First-principles data

the rubidium chromium oxide Rb3Cr4O12 (R3, no. 146) was studied in r²SCAN+U, where its V/N equals 16.4 Å³ per atom.

the potassium sodium bromide KNaBr2 (R-3m, no. 166) was studied in r²SCAN+rVV10, where its V/N equals 30.1 Å³ per atom.

Within r²SCAN+rVV10, the cesium zirconium bromide Cs3Zr2Br9 (R3m, no. 160) is found to have a V/N of 34.1 Å³ per atom.

Within PBE+D3, BeBrCl (C2/m, no. 12) is found to have a V/N of 24.5 Å³ per atom.

RbVF6 (Fm-3m) was studied in DFT-PBE, where its V/N equals 25.2 Å³ per atom.

Within GFN1-xTB (tight binding), bcc Sn is found to have a V/N of 19.7 Å³ per atom. When Sn (I41/amd) is measured, the volume is 27.05 Å³/atom (diffraction).

Within SevenNet-0 (machine-learned potential), intermetallic Na2Zn (I4/mcm, no. 140) is found to have a V/N of 26.9 Å³ per atom.

CsPbF3 (R3c) was studied in DFT-HSE06, where its V/N equals 22.8 Å³ per atom. As measured, CsPbF3 (R3c) has a volume of 21.84 Å³/atom (diffraction).